Measured properties

Q: What unit cell volume has been measured for ThRh4B4 (P42/nmc, 18 atoms per cell, single crystal, 293 K, single-crystal X-ray diffraction)?
A: 216 Å³.

Task: give the experimental result for Fe3S4 (R-3m, hexagonal axes, 21 atoms per cell, single crystal, single-crystal X-ray precession photographs).
Answer: unit cell volume 360 Å³

Task: give the experimental result for ErH2 (fcc, Fm-3m, Z = 4).
Answer: unit cell volume 134 Å³

Task: give the experimental result for Cs2SnBr6 (J1_1 (K2PtCl6 type), Fm-3m, 36 atoms per cell, diffraction).
Answer: unit cell volume 1260 Å³

Q: What unit cell volume has been measured for CaHgPb (P63/mmc, Z = 2, diffraction)?
A: 154 Å³.

Task: give the experimental result for LiEuS2O8 (Pnn2, 24 atoms per cell, diffraction).
Answer: unit cell volume 324 Å³

Q: What unit cell volume has been measured for NaSrCrF6 (P21/c, 36 atoms per cell, diffraction)?
A: 495 Å³.

Task: give the experimental result for BaS (NaCl (B1) type, Fm-3m, 8 atoms per cell).
Answer: unit cell volume 260 Å³

Q: What unit cell volume has been measured for K (bcc, Im-3m, 2 atoms per cell)?
A: 144 Å³.

Task: give the experimental result for Tb3Mn3Ga2Si (P-62m, 9 atoms per cell, diffraction).
Answer: unit cell volume 181 Å³

Q: What unit cell volume has been measured for LiAlSiH2O5 (Pna21, Z = 4, diffraction)?
A: 422 Å³.

Q: What unit cell volume has been measured for H8C6N2O (P21/c, Z = 4, 297 K, diffraction)?
A: 637 Å³.

Q: What unit cell volume has been measured for YNi5 (D2d, P6/mmm, Z = 1)?
A: 82 Å³.

Task: give the experimental result for ZnB2Ir2 (I4/mmm, 10 atoms per cell, diffraction).
Answer: unit cell volume 111 Å³

Task: give the experimental result for Na2C4O4N2H7SCl (Imma, Z = 4, 290 K, diffraction).
Answer: unit cell volume 982 Å³

Q: What unit cell volume has been measured for Ba2Y3Si2O8F5 (Pba2, 40 atoms per cell, 293 K, diffraction)?
A: 577 Å³.

Q: What unit cell volume has been measured for CuSn (P63/mmc, 4 atoms per cell, diffraction)?
A: 77 Å³.

Task: give the experimental result for H9C4NO (P212121, Z = 4, 150 K, diffraction).
Answer: unit cell volume 479 Å³

Q: What unit cell volume has been measured for K2CoF4 (K2NiF4 type, I4/mmm, 14 atoms per cell)?
A: 217 Å³.

Task: give the experimental result for Li3NbO4 (body-centred cubic, I-43m, Z = 8).
Answer: unit cell volume 599 Å³

Task: give the experimental result for USn3 (L12, Pm-3m, Z = 1, X-ray diffraction).
Answer: unit cell volume 99 Å³

Q: What unit cell volume has been measured for SbO2 (C2/c, 24 atoms per cell, diffraction)?
A: 304 Å³.

Task: give the experimental result for Ba2InSbTe5 (Pnma, 36 atoms per cell, 153 K, diffraction).
Answer: unit cell volume 1270 Å³

Q: What unit cell volume has been measured for Sr6Co5O15 (R32, hexagonal axes, Z = 3)?
A: 970 Å³.